PBEsol predicts that AuAg2In (P3m1) has a c33 of 157.2 GPa, a c44 of 28.97 GPa, an isotropically averaged Drude plasma energy of 6.970 eV, a Drude plasma frequency for light polarized in the basal plane of 6.788 eV, a c-axis Drude plasma frequency of 7.321 eV and a direction-averaged ρλ of 12.74 10⁻¹⁶ Ω m².
PBEsol gives BeZnSe2 (P3m1) a c33 of 156.2 GPa, a c44 of 31.11 GPa, a Poisson's ratio (Voigt–Reuss–Hill average) of 0.279, a longitudinal wave speed cL in a polycrystal of 4.931 km/s, a polycrystalline transverse sound velocity of 2.731 km/s and a Debye temperature from elastic constants of 336.1 K.
GFN1-xTB (tight binding) gives ZrMoS4 (P-6m2) (remark: doubtful: it relaxed to a cell whose proportions differ from the given one's by over 8%) a c33 of 75.89 GPa, a c44 of 7.28 GPa and a Poisson's ratio (Voigt–Reuss–Hill average) of 0.331.
PBEsol gives ordered Cd0.5Zn0.5Se (P-4m2) (-2% uniaxial strain along [001]) a c33 of 74.29 GPa, a c44 of 28.61 GPa, a strain energy of 1.159 meV/atom, a Poisson's ratio (Voigt–Reuss–Hill average) of 0.346, a longitudinal wave speed cL in a polycrystal of 3.946 km/s and a polycrystalline transverse sound velocity of 1.914 km/s.
Experiment gives CaMgC2O6 (R-3) a C33 of 112.8 GPa (ultrasonic), a C44 of 39.8 GPa (ultrasonic), a Poisson's ratio of 0.293 (295 K, Voigt-Reuss-Hill average of measured elastic constants), a longitudinal speed of sound of 7.34 km/s (dolomite), a transverse speed of sound of 3.96 km/s (dolomite, isotropic polycrystal average) and a Debye temperature of 602.5 K (single crystal, 298 K, from elastic constants, Hill average from single-crystal elastic constants, ultrasonic pulse). PBEsol gives dolomite CaMgC2O6 (R-3) a c33 of 110.8 GPa, a c44 of 41.06 GPa, a Poisson's ratio (Voigt–Reuss–Hill average) of 0.295, a longitudinal wave speed cL in a polycrystal of 7.398 km/s, a polycrystalline transverse sound velocity of 3.990 km/s and a Debye temperature from elastic constants of 603.2 K.
PBEsol predicts that ordered Sc0.5Al0.5N (R3m) has a c33 of 333.2 GPa, a c44 of 31.03 GPa, a Poisson's ratio (Voigt–Reuss–Hill average) of 0.348, a longitudinal wave speed cL in a polycrystal of 8.471 km/s, a polycrystalline transverse sound velocity of 4.089 km/s and a Debye temperature from elastic constants of 592.0 K.
PBEsol gives KO3Br (R3m) a c33 of 23.68 GPa, a c44 of 16.39 GPa, a Poisson's ratio (Voigt–Reuss–Hill average) of 0.221, a longitudinal wave speed cL in a polycrystal of 3.498 km/s, a polycrystalline transverse sound velocity of 2.094 km/s and a Debye temperature from elastic constants of 270.1 K.
PBEsol predicts that ordered Ga0.5Al0.5P (P3m1) (+1% biaxial strain in the (0001) plane) has a c33 of 173.6 GPa, a c44 of 39.01 GPa, a strain energy of 2.379 meV/atom, an average in-plane normal stress (+ tensile, − compressive) of 1.877 GPa, a Poisson's ratio (Voigt–Reuss–Hill average) of 0.253 and a longitudinal wave speed cL in a polycrystal of 6.695 km/s.
LDA predicts that sodium yttrium sulfide (R-3m) has a c33 of 74.08 GPa, a c44 of 30.56 GPa, a Poisson's ratio (Voigt–Reuss–Hill average) of 0.233, a longitudinal wave speed cL in a polycrystal of 5.387 km/s, a polycrystalline transverse sound velocity of 3.177 km/s and a Debye temperature from elastic constants of 378.2 K.
PBEsol predicts that lithium calcium germanate (I-42m) (+1.5% biaxial strain in the (001) plane) has a c33 of 97.74 GPa, a c44 of 52.65 GPa, a strain energy of 2.488 meV/atom, an average in-plane normal stress (+ tensile, − compressive) of 2.489 GPa, a Poisson's ratio (Voigt–Reuss–Hill average) of 0.261 and a longitudinal wave speed cL in a polycrystal of 6.472 km/s.
PBEsol gives scheelite-type NaO4Re a c33 of 50.81 GPa, a c44 of 12.96 GPa, a Poisson's ratio (Voigt–Reuss–Hill average) of 0.297, a longitudinal wave speed cL in a polycrystal of 2.935 km/s, a polycrystalline transverse sound velocity of 1.578 km/s and a Debye temperature from elastic constants of 218.0 K.
PBEsol gives TaW2N3 (P-6m2) a c33 of 747.4 GPa, a c44 of 144.8 GPa, an isotropically averaged Drude plasma energy of 6.076 eV, a Drude plasma frequency for light polarized in the basal plane of 6.391 eV, a c-axis Drude plasma frequency of 5.391 eV and a direction-averaged ρλ of 7.954 10⁻¹⁶ Ω m².
PBEsol gives rhombohedral aluminum carbide (+2.4% uniaxial strain along [0001]) a c33 of 320.1 GPa, a c44 of 99.85 GPa, a strain energy of 6.841 meV/atom, a tension-positive uniaxial stress of 7.948 GPa, a Poisson's ratio (Voigt–Reuss–Hill average) of 0.210 and a longitudinal wave speed cL in a polycrystal of 10.14 km/s.
r2SCAN gives TaRu2Al (P4/mmm) a c33 of 457.3 GPa, a c44 of 141.3 GPa, a Poisson's ratio (Voigt–Reuss–Hill average) of 0.263, a longitudinal wave speed cL in a polycrystal of 6.167 km/s, a polycrystalline transverse sound velocity of 3.498 km/s and a Debye temperature from elastic constants of 474.7 K.
r2SCAN gives AlB2-type lutetium diboride a c33 of 364.5 GPa, a c44 of 185.7 GPa, an isotropically averaged Drude plasma energy of 5.844 eV, a Drude plasma frequency for light polarized in the basal plane of 5.927 eV, a c-axis Drude plasma frequency of 5.674 eV and a direction-averaged ρλ of 10.92 10⁻¹⁶ Ω m².
Measurements on CdSe (P63mc) find a C33 of 81.7 GPa (hexagonal, 298 K, ultrasound), a C44 of 13.17 GPa (hexagonal), a Poisson's ratio of 0.37, a longitudinal speed of sound of 3.86 km/s (300 K), a transverse speed of sound of 1.59 km/s and a Debye temperature of 181.7 K (at 0 K). PBEsol gives wurtzite cadmium selenide a c33 of 82.36 GPa, a c44 of 12.69 GPa, a Poisson's ratio (Voigt–Reuss–Hill average) of 0.370, a longitudinal wave speed cL in a polycrystal of 3.575 km/s, a polycrystalline transverse sound velocity of 1.623 km/s and a Debye temperature from elastic constants of 178.8 K.
PBEsol gives ordered Sc0.5Ga0.5N (R3m) a c33 of 295.0 GPa, a c44 of 31.25 GPa, a Poisson's ratio (Voigt–Reuss–Hill average) of 0.349, a longitudinal wave speed cL in a polycrystal of 7.058 km/s, a polycrystalline transverse sound velocity of 3.397 km/s and a Debye temperature from elastic constants of 486.0 K.
When unstrained ZnS (P63mc) is measured, the C33 is 140.8 GPa, the C44 is 28.6 GPa and the Poisson's ratio is 0.31 (single crystal). When unstrained ZnS (phase not stated) is measured, the longitudinal speed of sound is 5.47 km/s. PBEsol gives wurtzite ZnS (P63mc) (-1% uniaxial strain along [0001]) a c33 of 151.9 GPa, a c44 of 28.38 GPa, a strain energy of 0.970 meV/atom, a tension-positive uniaxial stress of -1.260 GPa, a Poisson's ratio (Voigt–Reuss–Hill average) of 0.317 and a longitudinal wave speed cL in a polycrystal of 5.443 km/s.
PBEsol gives TaMoN2 (P-6m2) a c33 of 841.7 GPa, a c44 of 291.2 GPa, a Poisson's ratio (Voigt–Reuss–Hill average) of 0.230, a longitudinal wave speed cL in a polycrystal of 7.423 km/s, a polycrystalline transverse sound velocity of 4.394 km/s and a Debye temperature from elastic constants of 668.4 K.
PBEsol predicts that CuAu-ordered Ga2PAs (P-4m2) (-3% biaxial strain in the (001) plane) has a c33 of 147.0 GPa, a c44 of 60.43 GPa, a strain energy of 17.26 meV/atom, an average in-plane normal stress (+ tensile, − compressive) of -4.305 GPa, a Poisson's ratio (Voigt–Reuss–Hill average) of 0.274 and a longitudinal wave speed cL in a polycrystal of 5.595 km/s.
PBEsol predicts that LuAsO4 (I41/amd) has a c33 of 341.1 GPa, a c44 of 69.12 GPa, a Poisson's ratio (Voigt–Reuss–Hill average) of 0.309, a longitudinal wave speed cL in a polycrystal of 5.817 km/s, a polycrystalline transverse sound velocity of 3.058 km/s and a Debye temperature from elastic constants of 436.8 K.
r2SCAN gives RuCoNiAl3 (P4mm) a c33 of 352.2 GPa, a c44 of 132.4 GPa, an isotropically averaged Drude plasma energy of 4.116 eV, a Drude plasma frequency for light polarized in the basal plane of 4.415 eV, a c-axis Drude plasma frequency of 3.441 eV and a direction-averaged ρλ of 16.16 10⁻¹⁶ Ω m².
PBEsol predicts that CaAl2Si2-type BaMg2As2 (P-3m1) has a c33 of 91.50 GPa, a c44 of 40.64 GPa, a Poisson's ratio (Voigt–Reuss–Hill average) of 0.212, a longitudinal wave speed cL in a polycrystal of 4.761 km/s, a polycrystalline transverse sound velocity of 2.878 km/s and a Debye temperature from elastic constants of 318.1 K.
PBEsol gives delafossite AgInO2 (R-3m) a c33 of 320.7 GPa, a c44 of 11.12 GPa and a Poisson's ratio (Voigt–Reuss–Hill average) of 0.383.
In the lab, La2O3 (P-3m1) at ambient pressure shows a Debye temperature of 433 K. PBEsol gives A-lanthanum oxide (at 8 GPa) a c33 of 153.2 GPa, a c44 of 82.67 GPa, a Poisson's ratio (Voigt–Reuss–Hill average) of 0.340, a longitudinal wave speed cL in a polycrystal of 5.642 km/s, a polycrystalline transverse sound velocity of 2.779 km/s and a Debye temperature from elastic constants of 376.2 K.
PBEsol gives CaCd2As2 (P-3m1) a c33 of 85.95 GPa, a c44 of 28.30 GPa, a Poisson's ratio (Voigt–Reuss–Hill average) of 0.261, a longitudinal wave speed cL in a polycrystal of 4.098 km/s, a polycrystalline transverse sound velocity of 2.331 km/s and a Debye temperature from elastic constants of 269.1 K.
PBEsol predicts that ordered Cd0.5Zn0.5S (R3m) has a c33 of 123.5 GPa, a c44 of 20.42 GPa, a Poisson's ratio (Voigt–Reuss–Hill average) of 0.345, a longitudinal wave speed cL in a polycrystal of 4.657 km/s, a polycrystalline transverse sound velocity of 2.264 km/s and a Debye temperature from elastic constants of 270.8 K.
LDA gives NiCu2Ag (P4/mmm) a c33 of 216.9 GPa, a c44 of 93.86 GPa, a Poisson's ratio (Voigt–Reuss–Hill average) of 0.359, a longitudinal wave speed cL in a polycrystal of 5.078 km/s, a polycrystalline transverse sound velocity of 2.382 km/s and a Debye temperature from elastic constants of 348.9 K.
r2SCAN predicts that α-beryllium sulfate has a c33 of 102.2 GPa, a c44 of 38.40 GPa, a Poisson's ratio (Voigt–Reuss–Hill average) of 0.121, a longitudinal wave speed cL in a polycrystal of 5.817 km/s, a polycrystalline transverse sound velocity of 3.819 km/s and a Debye temperature from elastic constants of 549.8 K.
Experiment gives LiNbO3 (R3c) a C33 of 242 GPa (single crystal, 298 K), a C44 of 59.5 GPa (trigonal ferroelectric, point group 3m, single crystal, 298 K, impedance spectroscopy resonance), a Poisson's ratio of 0.25, a longitudinal speed of sound of 6.57 km/s (acoustic velocity for backward Brillouin scattering), a transverse speed of sound of 3.57 km/s and a Debye temperature of 571 K (from elastic constants, niobium-rich crystal). PBEsol gives ferroelectric LiNbO3 (R3c) a c33 of 237.1 GPa, a c44 of 61.67 GPa, a Poisson's ratio (Voigt–Reuss–Hill average) of 0.258, a longitudinal wave speed cL in a polycrystal of 6.636 km/s, a polycrystalline transverse sound velocity of 3.792 km/s and a Debye temperature from elastic constants of 572.8 K.
PBEsol gives BeZnS2 (P3m1) (+1.5% biaxial strain in the (0001) plane) a c33 of 182.1 GPa, a c44 of 38.00 GPa, a strain energy of 3.666 meV/atom, an average in-plane normal stress (+ tensile, − compressive) of 2.557 GPa, a Poisson's ratio (Voigt–Reuss–Hill average) of 0.268 and a longitudinal wave speed cL in a polycrystal of 6.356 km/s.
PBEsol gives Ga2AlN3 (I-4m2) (-0.5% biaxial strain in the (001) plane) a c33 of 283.3 GPa, a c44 of 158.5 GPa, a strain energy of 0.580 meV/atom, an average in-plane normal stress (+ tensile, − compressive) of -1.388 GPa, a Poisson's ratio (Voigt–Reuss–Hill average) of 0.267 and a longitudinal wave speed cL in a polycrystal of 8.107 km/s.